Simulation summary

V₂CoCuO₇ (P1) | r2SCAN+U | average volume per atom: 11.9 Å³/atom
TiO₂ (Fmm2) | r2SCAN meta-GGA | calculated density: 3.72 g/cm^3 | energy relative to competing phases: 22 meV atom⁻¹ | E_coh: 6.76 eV/atom; vs experimental value: TiO2 (phase not stated): density 4.26 g/cm³; TiO2 (rutile, P42/mnm): cohesive energy 6.6 eV per atom
AuCu₂Ir₆Ta₃ (Immm) | r2SCAN+SOC (remark: doubtful: it includes the strain energy of another functional's geometry) | formation energy from the elements: -0.45 eV/atom
Li₂RbSbBr₆ (R3̄) | PET-MAD-S 1.6 (machine-learned potential) | elastic stiffness constant C44: 4.56 GPa | Hill-averaged Poisson ratio: 0.291 | longitudinal sound velocity v_l (polycrystalline): 2.569 km/s | polycrystalline shear wave velocity: 1.394 km/s | Θ_D (elastic): 142.4 K
laihunite (Fe₃Si₂O₈), (100) facet, outermost layer O, subsurface FeSiO₂ | r2SCAN+U | sphere-integrated magnetic moment of the topmost iron atoms: 3.87 μB
TaTe₄ (P4/mcc) | r2SCAN+rVV10 (remark: metallic, and in good metals electrons carry most of the heat) | bulk/shear modulus ratio: 1.74 | speed of sound (longitudinal): 3.11 km/s | transverse wave speed c_T: 1.77 km/s | mean sound velocity v_m: 1.97 km/s | T_D: 190 K | glass limit of κ_lat: 0.39 W m-1 K-1
tetragonal ditungsten boride (001)/bcc tungsten (110) stack | r2SCAN+rVV10 | work of interfacial separation: 6.50 J m⁻² | minimum distance across the interface d_min: 2.60 Å | contact potential difference Φ(W₂B) − Φ(W): 0.0975 eV
AgPbBiCl6 (P-31c) | r2SCAN+rVV10 | energy above hull (E_hull): 32 meV atom⁻¹ | E_coh: 3.01 eV/atom | calculated density: 4.75 g/cm^3 | ΔH_f (incl. SOC): -1.068 eV/atom
AlGa₄P₃As₂ (R3m), -1.5% equibiaxial strain in (101̄0) | r2SCAN meta-GGA | average volume per atom: 20.8 Å³/atom
Al₁₆Pd₇Sc₆ (Fm3̄m) | r2SCAN meta-GGA (remark: the magnetic order is undecided) | largest atom-resolved magnetic moment: 0.28 μB | magnetisation μ_0M: 0.08 T | absolute DOS spin polarization at E_F: 12 % | energy gain of the FM state over the most stable alternative spin configuration: 0.0 meV per magnetic atom
FePt5 (C2/m) | r2SCAN meta-GGA | magnetisation μ_0M: 0.67 T | P(E_F): -21 %
Sc₃Te₂Se₂ (C2/m) | r2SCAN+rVV10 (remark: metallic, and in good metals electrons carry most of the heat) | bulk/shear modulus ratio: 1.48 | speed of sound (longitudinal): 4.40 km/s | transverse wave speed c_T: 2.62 km/s | mean sound velocity v_m: 2.91 km/s | T_D: 293 K | glass limit of κ_lat: 0.62 W m-1 K-1
zinc-blende CoO | r2SCAN meta-GGA | average spin moment per Co atom including induced moments: 2.79 μB
BaLa2YRu (P4/mmm) | HSE06 hybrid DFT | theoretical bandgap: 0.00 eV
Li2Pb3USe6 (C2/m) | HSE06 hybrid DFT | theoretical bandgap: 1.70 eV
Y₈SbP₃Te₄ (R3̄m) | r2SCAN+rVV10 | average Bader volume of Y: 16.3 Å3 | average Bader volume of Sb: 38.9 Å3 | average Bader volume of P: 32.3 Å3 | average Bader volume of Te: 40.1 Å3
CaBa₃Se₄ (Cmmm), valence-band holes | HSE06+SOC | (PF/τ)_max (300 K, abs(S) ≥ 100 μV/K): 8.1 ×10¹⁰ W/(m K² s)
GaMgAgSe₃ (Cm) | HSE06 hybrid DFT | formation energy from the elements: -0.83 eV/atom
LiFeO2 (I41/amd), spins up-down-up-down | MS0 | magnetic moment per atom: 0.00 μB/atom
Pb15Zr16O45(TeO3) (P1) | r2SCAN meta-GGA | calculated density: 7.79 g/cm^3 | energy relative to competing phases: 64 meV atom⁻¹ | E_coh: 6.07 eV/atom
CsCl-type SrO | HSE06 hybrid DFT | theoretical minimum direct band gap: 4.39 eV; vs experimental value: SrO (Fm-3m): smallest direct gap 5.79 eV (at X, at an unstated temperature, by optical measurements, on a single crystal)
Li2Co2NiRh3 (P-6m2) | DFT (PBEsol) (remark: the magnetic order is undecided) | largest atom-resolved magnetic moment: 1.87 μB | magnetisation μ_0M: 0.64 T | absolute DOS spin polarization at E_F: 42 % | energy gain of the FM state over the most stable alternative spin configuration: 0.0 meV per magnetic atom
Sc2OsGa (P4/mmm) | r2SCAN meta-GGA | ω_p: 4.52 eV | square root of the mean-square Fermi velocity: 6.33 ×10⁵ m/s | ρ_0λ product: 16.2 ×10⁻¹⁶ Ω m² | ω_p,min: 4.11 eV | maximum plasma frequency: 5.25 eV | ρλ along the most favorable axis: 12.8 ×10⁻¹⁶ Ω m²
USb₂O₆ (C2/m) | r2SCAN+rVV10 | elastic stiffness constant C46: 6.9 GPa
RuCoKCl₆ (C2) | r2SCAN+U+rVV10 | formation energy from the elements: -1.17 eV/atom
AlGaS₃ (Cc) | r2SCAN meta-GGA | magnetic moment per atom: 0.00 μB/atom
IrRh₄Y₂B₄ (Fmmm) | r2SCAN meta-GGA | N(E_F) with SOC: 0.30 per eV per atom | SOC-corrected cohesive energy: 6.29 eV/atom
Re₇Nb₂ (P3̄m1) | r2SCAN meta-GGA | calculated density: 17.83 g/cm^3 | average nearest-neighbour interatomic distance: 2.674 Å | a: 4.430 Å | unit cell dimension c: 8.160 Å | average Nb-site bond length (8 nearest neighbors): 2.702 Å
Si₃PH₉ (P2₁/c) | r2SCAN+rVV10 | DOS effective mass m_d* of the conduction band: 2.7 mₑ | effective density of states at the conduction band edge at 300 K: 1.1e+20 cm^-3 | energy separation to the next conduction band: 0.00 eV | valence-band hole effective mass: 2.1 mₑ | valence-band density-of-states effective mass: 2.6 mₑ | N_V (300 K): 1.1e+20 cm^-3
CuH₄P₂O₆ (P2₁/c) | r2SCAN shifted to the HSE06 gap | long-wavelength limit of the optical refractive index n_∞: 1.59 | electronic part of the relative permittivity (ε_el): 2.54 | refractive index n (λ = 589 nm): 1.61 | optical anisotropy Δn in the long-wavelength limit: 0.022 | birefringence at 589 nm: 0.024 | V_d: 49
WSi (Pm3̄m) | r2SCAN meta-GGA | formation energy from the elements: 0.21 eV/atom
Sr4SbAsBr2 (P2/m) | HSE06 hybrid DFT | theoretical bandgap: 1.62 eV